UPdAs2 in P4/nmm by HSE06 → density of states within about 0.4 eV of the Fermi energy 0.408 states/eV per atom, maximum atom-resolved spin moment 1.845 μB; vs lab value: ordered moment 1.69 μB (for U, 8.7 K, neutron diffraction)
Nb4O5 in P4_2/nmc by MS2 → density of states within about 0.4 eV of the Fermi energy 0.302 states/eV per atom
AuCu3 in I4/mmm, substitutional cadmium on the copper site (site 1 of 2), 1 out of 24 by HSE06 → density of states within about 0.4 eV of the Fermi energy 0.240 states/eV per atom
Sr2Ni4Ga3Sn in C222 by WC → density of states within about 0.4 eV of the Fermi energy 0.592 states/eV per atom
La2IrGe3 in P6/mmm, substitutional potassium on the lanthanum site (next to 12 Ge), 1 out of 8 by HSE06 → density of states within about 0.4 eV of the Fermi energy 0.338 states/eV per atom
Au4In3Sb in Pmm2, substitutional mercury on the gold site (next to 2 Au, 3 In and 4 Sb), 25% Hg doping by WC → density of states within about 0.4 eV of the Fermi energy 0.381 states/eV per atom
Cr8MgGa in P-1 by HSE06 → density of states within about 0.4 eV of the Fermi energy 0.469 states/eV per atom, Voigt–Reuss–Hill shear modulus 100.7 GPa, E_VRH 261.7 GPa, maximum phonon frequency at Γ (simulation cell) 415.4 cm⁻¹, VRH Poisson's ratio 0.300, longitudinal wave speed cL in a polycrystal 7.045 km s⁻¹
Mg3Si2 in P4/mbm by optPBE-vdW → density of states within about 0.4 eV of the Fermi energy 0.290 states/eV per atom
Mg2MnIr5B2 in P4/mbm, Cu substituting for Ir (4-fold site), 1 in 20 by HSE06 (remark: not the ground state) → density of states within about 0.4 eV of the Fermi energy 0.230 states/eV per atom, spin polarization near the Fermi level 4.63 %, maximum atom-resolved spin moment 4.050 μB
Ta2PdS6 in C2/m, substitutional tungsten on the tantalum site, 1 out of 6 by MS1 → density of states within about 0.4 eV of the Fermi energy 0.148 states/eV per atom
TaCu6Al5 in Cmmm, +2.4% biaxial strain in the (001) plane by HSE06 → density of states within about 0.4 eV of the Fermi energy 0.315 states/eV per atom, elastic strain energy 4.353 meV per atom, average in-plane stress (σxx + σyy)/2 (tensile > 0) 1.490 GPa
Rh3Sn in I4/mmm, substitutional bismuth on the tin site, 1 out of 8 by r2SCAN → density of states within about 0.4 eV of the Fermi energy 1.058 states/eV per atom